Simulation summary

zirconium dichloride (ZrCl$_{2}$) in P6$_{3}$/mmc was studied in HSE06+D3, where its wavenumber of the most intense Raman band calculated with HSE06 equals 273 1/cm, its Raman scattering efficiency of the strongest peak above 50 cm⁻¹ (HSE06) equals 3775.6 10⁻⁹ per cm and steradian, its sum of HSE06 scattering efficiencies of all Raman peaks above 50 cm⁻¹ excluding longitudinal optical phonons equals 5383.4 10⁻⁹ per cm and steradian, its area of the dominant Raman line normalised to that of the whole spectrum, from the HSE06 hybrid functional equals 70 % and its ω$_{max}$(Γ) in HSE06 without LO-TO splitting equals 375 1/cm.
BaAuSF in Cmme was studied in r2SCAN, where its electron band mass equals 0.56 m_e.
Within revPBE+D3, cesium hexafluorohafnate (Cs$_{2}$HfF$_{6}$) in P$\bar{3}$m1 is found to have a volume per atom of 21 Å³ per atom. When Cs2HfF6 (P-3m1) is measured, the volume is 19.65 Å³/atom (diffraction).
Within r2SCAN, VW$_{2}$Ir$_{3}$ in Pmmm is found to have a DOS at E$_{F}$ of 0.57 per eV per atom.
CaSc2In4 in I4/mmm was studied in PBEsol (remark: without LO-TO splitting), where its ω$_{max}$(Γ) equals 234 1/cm.
Within PBEsol, ordered Sr$_{0.5}$Ba$_{0.5}$O$_{2}$ in C2/m is found to have a volume per atom of 15 Å³ per atom.
Substitutional Al on the Si site in 21R-silicon carbide in R3m (crystallographic site 3a located at 0, 0, 0.24) was studied in DD-RSH-CAM (remark: further charges may be stable), where its E(0/1−) - E$_{VBM}$ equals 0.67 eV and its E$_{CBM}$ - E(0/1−) equals 2.29 eV. In the lab, SiC (4H, P63mc) shows a defect level above the valence band of 183 meV, or 0.183 eV (for Al, 300 K, acceptor). In the lab, SiC (6H, P63mc) shows a defect level above the valence band of 220 meV (for Al, acceptor, average).
Within PET-MAD-S 1.6 (machine-learned potential), TiPd$_{2}$ in Fmmm is found to have an ω$_{max}$(Γ) of the simulation cell of 265.7 1/cm.
Within r2SCAN+rVV10, PdS(001) deposited on SiC(110) (F$\bar{4}$3m) is found to have a work of separation of 1.91 J/m^2, a shortest nearest-neighbour distance across the interface of 1.81 angstrom and an interface dipole barrier of -0.13 eV.
YAg$_{5}$Te$_{4}$ in Immm was studied in r2SCAN+rVV10 (remark: has imaginary modes; without LO-TO splitting), where its ω$_{max}$(Γ) equals 152 1/cm.
Within r2SCAN, FeRh$_{4}$ZnAl$_{2}$ in P4/mmm is found to have a Fe 3d PDOS at E$_{F}$ (states/eV/Fe atom) of 0.21, a Rh 4d PDOS at E$_{F}$ (states/eV/Rh atom) of 0.15, a Zn 3d PDOS at E$_{F}$ (states/eV/Zn atom) of 0.010 and an Al 3p PDOS at E$_{F}$ (states/eV/Al atom) of 0.097.
FeNiPt in Imm2 was studied in r2SCAN, where its site magnetic moment (max.) equals 3.24 μ_B, its magnetization equals 1.26 T, its modulus of the electron spin polarization P(E$_{F}$) equals 44 % and its lowest energy among non-FM spin configurations, referenced to FM equals 57 meV per magnetic atom.